DFT results

compound; symmetry; case; method; remark; result; lab value
BaLa2ZnO5; I4/mcm; N on O's site, site 16l at 0.15 0.65 0.37; DD-RSH-CAM; further charges may be stable; "triple donor level (3+/2+) above Ev 1.71 eV; triple donor level (3+/2+) below Ec 4.08 eV; transition level (2+/0) above Ev 1.97 eV; transition level (2+/0) below Ec 3.81 eV; acceptor level (0/1−) above Ev 2.64 eV; acceptor level (0/1−) below Ec 3.14 eV"; -
trigonal BaSr3Ag4Bi4; P-3m1, #164; (0001) surface plane; r²SCAN+rVV10; -; surface energy 0.83 J/m2; -
monoclinic Cd2Hg2SSe3; Pm, #6; Te replacing S (Te_S), substitution level 1/4; HSE; -; energy of substitution 0.30 eV; -
monoclinic Li2Tl2NpTe4; C2/m, #12; -; r²SCAN+rVV10; -; "average QTAIM atomic volume of Li 3.9 Å3; average QTAIM atomic volume of Tl 32.6 Å3; average QTAIM atomic volume of Np 22.4 Å3; average QTAIM atomic volume of Te 45.3 Å3"; -
orthorhombic RhPt3B; Immm, #71; -; r²SCAN; -; ρλ product along the least favorable axis 8.91 ×10⁻¹⁶ Ω m²; -
pyrochlore Y2Ge2O7; Fd-3m; interstitial O, in the growth that favours it most; r²SCAN with HSE06 band edges; -; "E_form at the VBM (q = +2) 2.24 eV; E_form at the VBM (q = +1) 2.79 eV; E_form at the VBM (q = 0) 3.73 eV; E_form at the VBM (q = -1) 6.50 eV; E_form at the VBM (q = -2) 10.10 eV"; -
cubic perovskite barium ruthenium trioxide; Pm-3m, #221; -; r²SCAN; -; "ε′(633 nm) 3.0; imaginary dielectric function ε2(633 nm) 1.3"; -
Sr3Al4Sn2; P-62m; -; r²SCAN; -; DOS at the Fermi level (SOC included) 0.39 per eV per atom; -
AgCu3F7; P-1; -; HSE; -; largest sphere-integrated Cu moment magnitude 0.82 μB; -
HfSiO4; I41/amd; C migration by the vacancy mechanism, zircon-type, on O's site, paired with a vacancy of O, charge 0; HSE; In r2SCAN a form with the empty site further from the guest, or the host further rearranged, lies up to 0.8 eV below the lowest compact form; migration energy barrier along the [1 0 0] direction 1.86 eV; -
tetragonal NiPd6Zn2; P4_2/mnm, #136; -; r²SCAN; -; E_f -0.31 eV atom⁻¹; -
triclinic In(SeO3)F; P-1, #2; -; r²SCAN; -; "density of states effective mass for electrons 0.84 m0; Nc at 300 K 1.9e+19 cm^-3; spacing of the two lowest CBs 1.00 eV; hole effective mass 2.7 m0; density of states effective mass of holes 4.3 m0; VB effective density of states at 300 K 2.3e+20 cm^-3"; -
monoclinic Tl3Sc2SbS6; C2/m, #12; -; r²SCAN; -; "second-order elastic constant C11 99.2 GPa; second-order elastic constant C12 27.9 GPa; second-order elastic constant C13 33.1 GPa; second-order elastic constant C22 99.3 GPa; second-order elastic constant C23 33.2 GPa; second-order elastic constant C33 91.3 GPa"; -
C14H18Cl2N2Pd; P-1; -; r²SCAN+rVV10; -; "magnitude of CQ(Cl) 36.5 MHz; highest NQR transition frequency for Cl 18.3 MHz"; -
amorphous Si50La21Ti19Al10 oxide; -; -; r²SCAN+rVV10; a learned potential made the glass; "optical dielectric constant 3.12; static permittivity εs 11.3"; -
monoclinic RhAuAl2; Cm, #8; -; r²SCAN; -; "reflectance at 450 nm 48 %; reflectance at 550 nm 48 %; reflectance at 633 nm 51 %; reflectance at 650 nm 51 %"; -
CuAl2AsSe2; I-4m2; electrons; r²SCAN + SOC; -; "thermoelectric power (TEP) at 900 K with doping of 1e+18 per cubic centimetre -499 μV K⁻¹; thermoelectric power (TEP) at 900 K with doping of 1e+19 per cubic centimetre -311 μV K⁻¹; thermoelectric power (TEP) at 900 K with doping of 1e+20 per cubic centimetre -166 μV K⁻¹"; -
tetragonal CaNiPtGe2; I-4m2, #119; -; r²SCAN; -; "modulus of rigidity (G) 29.8 GPa; E 81.4 GPa; ν 0.37; density 8.26 g/cm³; bulk modulus (K) 101 GPa; universal elastic anisotropy index 2.8"; -
tetragonal YZnNiGe2; I-4m2, #119; (100) surface plane, t_film = 4.0 Å; DFT-LDA; doubtful: it includes the strain energy of another functional's geometry; surface energy 1.45 J/m2; -
tetragonal Ba3Ru2O7; I4/mmm, #139; -; r²SCAN; -; "mean atoms-in-molecules (AIM) charge on Ba 1.56 e; mean atoms-in-molecules (AIM) charge on Ru 1.80 e; mean atoms-in-molecules (AIM) charge on O -1.18 e"; -
Ca70La30 metallic glass; -; -; r²SCAN; "a learned potential made the glass; some cells are partly ordered; this method failed its lab check"; total thermal conductivity κ_tot at 600 K 9.27 W/m·K; -
tetragonal HfP2S6; P4_2/m, #84; -; r²SCAN; -; "calculated Eg^dir 2.45 eV; calculated fundamental gap including spin–orbit effects 2.09 eV"; -
La8CuSi2; C2/m; -; r²SCAN; -; "electron occupation of the 3p subshell per silicon atom 2.8; band center ε_3p − EF of occupied Si states -2.08 eV"; -
CsLiPuCl5; C2/c; -; r²SCAN+U; -; "first-neighbor distance r(Li–Cl) 2.40 Å; first-neighbor distance r(Pu–Cl) 2.73 Å; first-neighbor distance r(Cs–Cl) 3.38 Å"; -
hexagonal Mg3Pd2AgIn3; P-62m, #189; -; r²SCAN; -; "average QTAIM atomic volume of Mg 6.5 Å3; average QTAIM atomic volume of Pd 27.7 Å3; average QTAIM atomic volume of Ag 23.4 Å3; average QTAIM atomic volume of In 24.6 Å3"; -
monoclinic MgTa5O12; C2, #5; same cell size and shape as MgV5O12; HSE; -; DOS near EF (about ±0.4 eV) 0.140 states/eV per atom; -
hexagonal Y3AgGeS7; P6_3, #173; at T = 600 K; r²SCAN; -; "lattice thermal conductivity along the a axis 0.70 W/m·K; κL along b 0.70 W/m·K; c-axis lattice thermal conductivity 1.0 W/m·K"; -
rhombohedral (CS2)(S12); R-3m, #166; -; r²SCAN+rVV10; -; V/N 25.4 A^3/atom; volume 25.30 Å³/atom (diffraction)
rhombohedral Mg4MnTa3N8; R-3m, #166; -; r²SCAN; -; "size of the spin moment per manganese atom with spin-orbit interaction included 3.84 μB; net spin magnetic moment including spin–orbit interaction 4.36 μB per formula unit"; -
hexagonal Sc3Os3Ge2Si; P-62m, #189; -; MACE-MPA-0 (machine-learned potential); -; bulk modulus 174 GPa; -
CaY2Si2S8; Cc; -; r²SCAN; -; "per-axis rms displacement of Ca atoms from equilibrium at 0 K 0.060 Å; per-axis rms displacement of Y atoms from equilibrium at 0 K 0.044 Å; per-axis rms displacement of Si atoms from equilibrium at 0 K 0.050 Å; per-axis rms displacement of S atoms from equilibrium at 0 K 0.056 Å"; -
tetragonal Nb2CrMn; P4/mmm, #123; -; r²SCAN; -; D(EF) 0.46 per eV per atom; -